Calculations on free carriers (electrons) in BaInTaO5 [C2/c, #15] with r2SCAN+SOC yield a thermopower S with 1e+18 carriers/cm³ at 300 K of -401 μV/K, a thermopower S with 1e+19 carriers/cm³ at 300 K of -211 μV/K and a thermopower S with 1e+20 carriers/cm³ at 300 K of -68 μV/K. Calculations on ZrTiSi2 [P21/m] with r2SCAN (remark: metallic, and in good metals electrons carry most of the heat) yield an electronic part of the thermal conductivity at 300 K derived from the electrical resistivity via the W–F law of 33 W/(m K), a Pugh ratio (K/G) of 1.52, a longitudinal sound velocity of 7.51 km s⁻¹, a speed of sound (transverse waves) of 4.44 km s⁻¹, a mean sound speed of 4.92 km s⁻¹, a Debye temperature θD of 578 K and a κL,min of 1.4 W/(m K). Calculations on Ni3Mn2V(PO4)6 [R3] with r2SCAN+U yield a free-carrier plasma frequency of 0.52 eV, an rms electron group velocity at EF of 0.61 ×10⁵ m/s, a product of electrical resistivity ρ and carrier mean free path λ of 122 ×10⁻¹⁶ Ω m², a lowest free-carrier plasma energy of 0.49 eV, a largest principal plasma frequency of 0.56 eV and an electrical resistivity times electron mean free path (ρ·λ) for transport along the best axis of 99.5 ×10⁻¹⁶ Ω m². With r2SCAN+U, we obtain for LiMnPO4 [Cmcm, #63] an energy separation to the next valence band of the same spin of 0.03 eV. Calculations on Ca2La2Ru [P4/mmm] with r2SCAN yield a width of the hyperbolic region of 0.00 eV and an average interband dielectric loss factor ε″ over the 800–2500 nm band of 32. Calculations on MoAlGe [P3_212, #153] with HSE06 (remark: without LO-TO splitting) yield a highest-frequency Γ mode without LO–TO splitting of 370 1/cm. Calculations on LuY7O12 [I2_12_12_1, #24] with r2SCAN yield a pressure dependence ∂νi/∂P of the highest-frequency vibration of 5.2 cm-1/GPa, a Gruneisen parameter of the highest phonon mode of 1.33, a minimum phonon Gruneisen parameter with a low-frequency cutoff of 50 cm-1 of -0.4 and a bulk modulus (K) of 151 GPa. With r2SCAN, we obtain for Ti2TaCN2 [P-3m1] an atomic volume of 10.1 A^3/atom. Calculations on Ca3Co2Sn7 [Cmmm, #65] with r2SCAN yield a density of states at the Fermi level with spin-orbit coupling of 0.60 per eV per atom. Calculations on FrPu2Cl7 [Cmmm, #65] with r2SCAN+U yield an E_form of -2.42 eV/atom. With r2SCAN+SOC, we obtain for NaNbO3 [R3c, #161] a valence-band spin splitting of 0.00 meV, a spin-orbit-induced spin splitting in the conduction band of 33 meV and a k-linear conduction-band spin-splitting coefficient of 0.09 eV Å. With r2SCAN, we obtain for Rh2SbO6 [P42/mnm] a distance between the nearest rhodium and oxygen atoms of 1.98 Å and a distance between the nearest antimony and oxygen atoms of 1.99 Å. Calculations on W3MoO12 [I4mm, #107] (uniaxial [100] strain of +2.4%, laterally clamped) with PBEsol (remark: doubtful) yield an extinction coefficient κ (λ = 589 nm) of 0.505. With PBEsol, we obtain for Mg5S3SeTe [Imm2] (+2.25% shear strain between [100] and [010]) an energy relative to the unstrained structure of 0.424 meV atom⁻¹ and a shear stress component of 0.240 GPa. Calculations on YFeF6 [Fm-3m] with r2SCAN+U yield a total magnetic moment per atom of 0.00 μB per atom. With r2SCAN+rVV10, we obtain for C22H28CuN2O10 [P-1] a distance between the nearest hydrogen and carbon atoms of 1.08 Å, a distance between the nearest carbon and oxygen atoms of 1.22 Å, a distance between the nearest nitrogen and carbon atoms of 1.34 Å, a nearest-neighbour C–C distance of 1.35 Å and a distance between the nearest copper and oxygen atoms of 1.92 Å. With r2SCAN+D4, we obtain for Ga2GeTe2 [P3m1] a modulus of rigidity of 18 GPa and a Young's modulus of 45 GPa. Calculations on Ca2MnPt3Ga4 [P-4m2, #115] with r2SCAN yield an absolute value of the spin moment μS at the Mn site (SOC included) of 3.82 Bohr magnetons. Calculations on Hg8Zn3MnTe12 [P1, #1] with r2SCAN+rVV10 yield a highest magnetic moment on any atom of 4.32 Bohr magnetons, a magnetisation μ0M of 0.00 T and a FM stabilisation energy against the most favourable competing order of -5 meV per magnetic atom. Calculations on FeAl2O4 [Fd-3m, #227] with PBE+U (remark: in the listed cell's axes, as a mean over any domains of the calculated I4_1/amd structure) yield a single-crystal elastic constant C11 of 250 GPa, a single-crystal elastic constant C12 of 151 GPa, a single-crystal elastic constant C13 of 151 GPa, a single-crystal elastic constant C33 of 250 GPa, a single-crystal elastic constant C44 of 114 GPa and a single-crystal elastic constant C66 of 114 GPa. Measurements on FeAl2O4 (Fd-3m) find a C11 of 266 GPa (hercynite, spinel, single crystal, 298 K), a C12 of 182.5 GPa (single crystal, MHz ultrasonics) and a C44 of 133.5 GPa (hercynite, spinel, single crystal, 298 K). Calculations on W vacancy in double perovskite Ba2MgWO6 [Fm-3m] with r2SCAN with HSE06 band edges yield an unpaired electron count at charge +4 of 0.00, an unpaired electron count at charge +3 of 1, an unpaired electron count at charge +1 of 1, an unpaired electron count at charge 0 of 0.00 and an unpaired electron count at charge -1 of 1. With HSE06, we obtain for NaCu2InTiSe4 [P-42m, #111] a volumetric mass density of 4.261 g/cm³, a mean distance to the closest neighbouring atom of 2.550 Å, a lattice constant a of 5.886 Å, a cell length c of 7.071 Å and a Na-site bond length averaged over the 4 nearest neighbours of 2.946 Å. With r2SCAN, we obtain for Sc8Ni3 [C2/m, #12] a total magnetic moment per atom of 0.05 μB per atom. With r2SCAN+D4, we obtain for Ca2AsN3 [Cmc2_1, #36] an orientationally averaged electronic relative permittivity εr,∞ of 4.589 and a long-wavelength index of refraction (isotropic average) of 2.142.